Q: What does DFT-PBEsol give for B6O (space group R-3m) (-1% biaxial strain in the (0001) plane)?
A: The strain normal to the (0001) plane is 0.240 %.

Q: What does DFT-r2SCAN give for InPt<sub>2</sub>Gd (space group P6<sub>3</sub>/mmc, hexagonal) (remark: the magnetic order is undecided)?
A: The largest atomic moment is 7.07 μB, the magnetisation is 1.03 T, the size of the spin polarisation at Fermi level is 12 % and the lead of parallel spins over the best other order is 2 meV per magnetic atom.

Q: What does DFT-r2SCAN give for HP-rubidium triborate?
A: The calculated least direct gap is 6.52 eV.

Q: What does r2SCAN+rVV10 give for ordered CuTe<sub>0.5</sub>S<sub>1.5</sub> (space group Cc, monoclinic)?
A: The density is 4.92 g/cm³, the energy above competing phases is 60 meV/atom and the cohesive energy is 3.48 eV/atom.

Q: What does r2SCAN+D4 give for GeSeF<sub>2</sub> (space group I-4m2, tetragonal)?
A: The density is 4.19 g/cm³ and the energy above competing phases is 52 meV/atom.

Task: estimate the rev-vdW-DF2 result for a nanosheet of ordered GeS<sub>0.5</sub>Se<sub>0.5</sub> (space group P2<sub>1</sub>/m, monoclinic) (1-layer slab) (remark: doubtful).
Answer: cleavage energy 0.49 J/m²

Q: What does DFT-r2SCAN give for MnSmB<sub>2</sub> (space group Pnma, orthorhombic) (treated as non-magnetic)?
A: The density is 7.85 g/cm³.

Task: estimate the r2SCAN+rVV10 result for Gd2NCl2 (space group P-3m1).
Answer: density 6.28 g/cm³, energy above competing phases -10 meV/atom, cohesive energy 5.45 eV/atom and states at Fermi level 0.24 per eV per atom

Q: What does r2SCAN+U give for MnFeF6 (space group P21/c)?
A: The largest atomic moment is 4.05 μB, the magnetisation is 0.00 T and the lead of parallel spins over the best other order is -66.1 meV per magnetic atom.

Q: What does DFT-r2SCAN give for CrTi3N3 (space group P4/mmm)?
A: The largest atomic moment is 2.39 μB, the magnetisation is 0.00 T, the size of the spin polarisation at Fermi level is 0.0 % and the lead of parallel spins over the best other order is -151.8 meV per magnetic atom.

Q: What does SevenNet-0 (machine-learned potential) give for cubic ceria ((001)-plane biaxial strain: -2%)?
A: The energy relative to the unstrained cell is 11.15 meV/atom and the mean in-plane stress, positive in tension is -6.580 GPa.

Q: What does PBE+D4 give for β-lithium nitride (space group P6<sub>3</sub>/mmc, hexagonal) (uniaxial [1-100] strain of +3%, laterally clamped)?
A: The energy relative to the unstrained cell is 2.559 meV/atom and the uniaxial stress, positive in tension is 3.159 GPa.

Task: estimate the DFT-r2SCAN result for Ga<sub>2</sub>Fe (space group I4/mmm, tetragonal) (treated as non-magnetic).
Answer: calculated band gap 0.00 eV

Q: What does DFT-r2SCAN give for Mn2Co4GeSi (space group R-3m)?
A: The density is 8.29 g/cm³, the energy above competing phases is 1 meV/atom, the cohesive energy is 4.62 eV/atom and the states at Fermi level is 0.28 per eV per atom.

Q: What does DFT-r2SCAN give for Nb<sub>3</sub>Ba<sub>2</sub>RbO<sub>10</sub> (space group Cmcm, orthorhombic)?
A: The density is 5.73 g/cm³, the energy above competing phases is 30 meV/atom and the cohesive energy is 6.30 eV/atom.

Q: What does PBE0@PBE give for GaBAs<sub>2</sub> (space group R3m, rhombohedral) ((0001)-plane biaxial strain: +1.6%)?
A: The calculated smallest direct gap is 1.560 eV.

Q: What does DFT-PBE give for TlMg<sub>2</sub>Li (space group Fm-3m, cubic)?
A: The volume is 21.4 Å³ per atom.
In the lab, TlMg2Li (Fm-3m) shows a volume of 19.97 Å³/atom (diffraction).

Task: estimate the rVV10 result for the Sb<sub>W</sub> defect in ordered W<sub>0.25</sub>Mo<sub>0.75</sub>Se<sub>0.5</sub>Te<sub>1.5</sub> (space group P3m1, trigonal) (sublattice concentration 1/4) (remark: doubtful).
Answer: substitution energy 2.92 eV

Q: What does DFT-PBEsol give for ordered Sn<sub>0.25</sub>Si<sub>0.5</sub>Ge<sub>0.25</sub>O<sub>2</sub> (space group P-4m2, tetragonal) (2/2 SL)?
A: The formation energy is -2.12 eV per atom.

Q: What does r2SCAN+rVV10 give for CaIrO3 (space group Pnma)?
A: The formation energy is -1.91 eV per atom.

Q: What does GW (G0W0@PBE) give for zinc-blende aluminum phosphide ((111)-plane biaxial strain: +1.6%)?
A: The calculated band gap is 2.25 eV.
In experiments on unstrained AlP (F-43m), the band gap is 2.45 eV (300 K, indirect).

Q: What does DFT-r2SCAN give for NbLiN<sub>2</sub> (space group P3m1, trigonal)?
A: The formation energy is -1.07 eV per atom.

Task: estimate the r2SCAN+D3(BJ)-ATM+SOC result for ordered TiNb<sub>0.5</sub>Ta<sub>0.5</sub>N<sub>2</sub> (space group Cmmm, orthorhombic).
Answer: density of states within about 0.2 eV of the Fermi level 0.419 states/eV per atom

Task: estimate the DFT-HSE06 result for HfSrF<sub>6</sub> (space group Fm-3m, cubic).
Answer: net magnetic moment 0.00 μB per atom